Compound, Symmetry, Theory, Result, experimental value
chalcopyrite LiGaTe2, I-42d, HSE06, computed direct band gap 2.57 eV, "band gap 2.41 eV (chalcopyrite, single crystal, 298 K)"
trigonal Mg2HgO3, P-3m1, HSE06, computed direct band gap 2.41 eV; computed energy gap including spin-orbit interaction 1.98 eV, -
cubic Cs2TlYbF6, Fm-3m, HSE06, computed direct band gap 4.65 eV, -
monoclinic Ba3AlN3, P21/c, HSE06, computed direct band gap 2.28 eV; computed energy gap including spin-orbit interaction 2.19 eV; theoretical density 5.84 g/cm^3; formation energy ΔEcp relative to the most competing phases 75 meV per atom, -
cubic Li3B3Te2O12, Ia-3d, HSE06, computed direct band gap 5.18 eV, -
monoclinic Ca2Sn3O8, C2/m, HSE06, computed direct band gap 4.60 eV; computed energy gap including spin-orbit interaction 4.33 eV, -
orthorhombic Rb5PSe4Cl2, Amm2, HSE06, computed direct band gap 2.86 eV; computed energy gap including spin-orbit interaction 2.84 eV, -
monoclinic Ge2MoO6, C2/c, HSE06, computed direct band gap 1.78 eV, -
Sr3SnSe4, Pmm2, HSE06, computed direct band gap 1.11 eV; computed energy gap including spin-orbit interaction 1.05 eV; computed Eg^dir (with SOC) 1.07 eV, -
monoclinic Cs2NbCl4F2, C2/m, HSE06, computed direct band gap 2.56 eV, -
monoclinic RbRaNbS4, P21/m, r²SCAN+rVV10, computed direct band gap 2.66 eV; computed energy gap including spin-orbit interaction 2.61 eV, -
orthorhombic Cs2CdSiSe4, Pca21, HSE06, computed direct band gap 2.98 eV, -
triclinic C22H28MnN6O10S2, P-1, HSE06, computed direct band gap 2.71 eV, -
triclinic C22H28Cl6O2Sn2, P-1, HSE06, computed direct band gap 3.67 eV; computed energy gap including spin-orbit interaction 3.62 eV; computed Eg^dir (with SOC) 3.67 eV, -
monoclinic FeCrV4O12, C2, r²SCAN+U, computed direct band gap 1.18 eV, -
orthorhombic KTl2CdCl5, Immm, HSE06, computed direct band gap 4.17 eV; computed energy gap including spin-orbit interaction 3.92 eV; computed Eg^dir (with SOC) 4.04 eV, -
trigonal Ba2SrBiO6, P-31c, HSE06, computed direct band gap 0.43 eV, -
monoclinic CsAcVS4, P21/m, HSE06, computed direct band gap 1.90 eV; computed energy gap including spin-orbit interaction 1.90 eV, -
Fr4HfTe4, I-42m, HSE06, computed direct band gap 3.02 eV; computed energy gap including spin-orbit interaction 2.78 eV; computed Eg^dir (with SOC) 2.78 eV, -
monoclinic Na3LiCoTeO6, C2, HSE06, computed direct band gap 3.48 eV; computed energy gap including spin-orbit interaction 3.43 eV, -
tetragonal La2AcO4Br, P4/mmm, r²SCAN, computed direct band gap 3.44 eV; computed energy gap including spin-orbit interaction 3.10 eV, -
CuPt-ordered Ga2AsP, R3m, HSE06, computed direct band gap 1.92 eV, "GaP0.5As0.5 (alloy, F-43m): smallest direct gap 2.04 eV (polycrystal, 1e+17 carriers per cm³, 300 K, electroreflectance)"
monoclinic Cs3NpF7, Cm, HSE06, computed direct band gap 4.27 eV, -
hexagonal Rb4Na2BiP, P-6m2, HSE06, computed direct band gap 0.44 eV; computed energy gap including spin-orbit interaction 0.00 eV, -
triclinic C24H32CdN4O14S2, P-1, HSE06, computed direct band gap 3.90 eV; computed energy gap including spin-orbit interaction 3.90 eV, -
monoclinic Ce(PO4)Cl, C2/m, HSE06, computed direct band gap 2.24 eV; computed energy gap including spin-orbit interaction 2.12 eV; computed Eg^dir (with SOC) 2.14 eV, -
ThO2, Fm-3m, vdW-DF3-opt2, computed direct band gap 4.48 eV, "band gap 5.4 eV (fluorite (cubic), single crystal, spectroscopic ellipsometry)"
orthorhombic GaVO3, Cmcm, HSE06, computed direct band gap 3.70 eV, -
rhombohedral KAg2AsCl6, R3, HSE06, computed direct band gap 3.96 eV; computed energy gap including spin-orbit interaction 3.88 eV, -
orthorhombic Hf2ZrN4, Cmcm, HSE06, computed direct band gap 0.97 eV, -
rhombohedral CaSnSe2, R-3m, HSE06, computed direct band gap 1.44 eV; computed energy gap including spin-orbit interaction 1.38 eV, -
orthorhombic C4H6N2O3, P212121, r²SCAN+rVV10, computed direct band gap 3.53 eV, -